Calculated properties

We ran HSE03 on monoclinic Co₃Ru₂Cu₂ (space group C2/m) (lattice fixed to that of Co₃Ni₂Cu₂) and found that its calculated energy band gap is 0.00 eV.
We ran DD-RSH-CAM with spin-orbit coupling on monoclinic CdZn₂Se₃ (space group Cc) and found that its calculated energy band gap is 2.52 eV.
When orthorhombic Pt₆Cu₅Si (space group Immm) is calculated with r2SCAN, the calculated energy band gap is 0.00 eV.
When orthorhombic NbRuIrCo (space group Pmmm) (at p = 4.5 GPa) is calculated with HISS, the calculated energy band gap is 0.00 eV.
When Tl4WO5 (space group I4/m) is calculated with HSE06, the calculated energy band gap is 2.51 eV.
We ran r2SCAN+D3(BJ) on Sc2S3 (space group P-3m1) and found that its calculated energy band gap is 1.89 eV. In the lab, Sc2S3 (Fddd) shows a band gap of 2.8 eV.
When Ti2RuNiBi2 (space group I-42d) is calculated with PBEsol, the calculated energy band gap is 0.34 eV.
When rhombohedral BaCa₂Cu₂Ge₂ (space group R3̄m) is calculated with HSE06, the calculated energy band gap is 0.00 eV.
We ran HSE06 on monoclinic BaMoF₇ (space group P2₁/c) and found that its calculated energy band gap is 2.34 eV.
When hexagonal Rb₆Si₁₀O₂₃ (space group P6̄2m) is calculated with HSE06, the calculated energy band gap is 5.76 eV.
When Ba3YIr2O9 (space group P-3m1) is calculated with HSE06, the calculated energy band gap is 0.47 eV.
We ran PBEsol+DMFT on tetragonal BaSrCo₄P₈ (space group P4/mmm) (at p = 12 GPa) and found that its calculated energy band gap is 0.00 eV.
We ran HSE06 on triclinic PtSe₂F (space group P1̄) and found that its calculated energy band gap is 0.70 eV.
We ran HSE06 on chalcopyrite AgInS2 (space group I-42d) and found that its calculated energy band gap is 1.52 eV. Experimentally, it has a band gap of 1.87 eV (tetragonal chalcopyrite).
We ran r2SCAN on tetragonal KTcF₈ (space group P4/nmm) and found that its calculated energy band gap is 1.18 eV.
When cubic La₃Tl (space group Pm3̄m) is calculated with WC, the calculated energy band gap is 0.00 eV. Experiment gives La3Tl (Pm-3m) a band gap of 0 eV (L1_2, AuCu3 type, a metal, no gap).
We ran HSE06 on hexagonal CdMo₄S₈ (space group P6₃/mmc) and found that its calculated energy band gap is 0.74 eV.
When rhombohedral CdMnO₃ (space group R3̄) is calculated with r2SCAN+U, the calculated energy band gap is 1.92 eV.
When monoclinic Ba₂ZnNAs (space group P2₁/m) is calculated with HSE06, the calculated energy band gap is 1.38 eV.
We ran r2SCAN on trigonal CsPbBiBr₆ (space group P312) and found that its calculated energy band gap is 3.47 eV.
When rhombohedral ZnAl₁₀O₁₆ (space group R3m) is calculated with HSE06, the calculated energy band gap is 6.42 eV.
When monoclinic potassium thiogallate (KGaS₂) (space group C2) is calculated with M08-HX, the calculated energy band gap is 5.37 eV.
When RbNa2CrF8 (space group P-1) is calculated with HSE06, the calculated energy band gap is 3.35 eV.
When trigonal RbAgTcF₆ (space group P3̄1c) is calculated with HSE06, the calculated energy band gap is 4.21 eV.
We ran r2SCAN on TaWMo3 (space group Cm) and found that its calculated energy band gap is 0.00 eV.
When monoclinic SnSeTe(100) surface (space group C2/m) (slab thickness = 11.6 Å) is calculated with optB86b-vdW, the calculated energy band gap is 0.00 eV.
We ran HSE06 on orthorhombic Hf₂InB₂(110) surface (space group Cmmm) (slab thickness = 6.1 Å) and found that its calculated energy band gap is 0.00 eV.
When orthorhombic Sr₂Ca₂YbC₃P₂ (space group Pnma) is calculated with r2SCAN, the calculated energy band gap is 0.48 eV.
When KYS2 (space group P-3m1) is calculated with revPBE0, the calculated energy band gap is 4.20 eV. In experiments on KYS2 (R-3m), the optical gap is 4.01 eV (at room temperature, from photoluminescence excitation spectra, on an Eu-doped single crystal).
When hexagonal Y₃BO₃N₂ (space group P6̄m2) is calculated with HSE06, the calculated energy band gap is 3.82 eV.
We ran optPBE-vdW on Ta3VCo2 (space group Fmm2) (+1.5% uniaxial strain along [001]) and found that its calculated energy band gap is 0.00 eV.
When CsNaMgO2 (space group C2/c) is calculated with r2SCAN, the calculated energy band gap is 3.91 eV.